In the laboratory, YCo4B (P6/mmm, 12 atoms per cell, diffraction) shows a unit cell volume of 150.4 Å³.
In the laboratory, P2W3O13 (Pnma, 72 atoms per cell, diffraction) shows a unit cell volume of 991.5 Å³.
According to lab measurements, C9H9NO4 (P-1, Z = 2, 100 K, diffraction) has a unit cell volume of 420.3 Å³.
According to lab measurements, GaP (zincblende, F-43m, Z = 4, 300 K) has a unit cell volume of 161.9 Å³.
According to lab measurements, CuSiH2O4 (R-3, hexagonal axes, 144 atoms per cell, diffraction) has a unit cell volume of 1439 Å³.
According to lab measurements, CaSb2O6 (PbSb2O6 type, P-31m, 9 atoms per cell) has a unit cell volume of 118.9 Å³.
In the laboratory, Ca4NbGaO8 (P21/c, 56 atoms per cell, 298 K, diffraction) shows a unit cell volume of 749.6 Å³.
In the laboratory, Pr3InO (Pm-3m, Z = 1, 120 K, diffraction) shows a unit cell volume of 123.7 Å³.
In the laboratory, Rb2CrF6 (cubic, Fm-3m, 36 atoms per cell) shows a unit cell volume of 616.3 Å³.
In the laboratory, CaFCl (PbFCl type, P4/nmm, 6 atoms per cell, single crystal, X-ray diffraction) shows a unit cell volume of 103.4 Å³.
According to lab measurements, LaOCl (PbFCl type, P4/nmm, 6 atoms per cell, X-ray diffraction) has a unit cell volume of 116.2 Å³.
In the laboratory, Zr5Ge3 (hexagonal Mn5Si3-type, P63/mcm, 16 atoms per cell, powder, XRD Rietveld refinement) shows a unit cell volume of 314.9 Å³.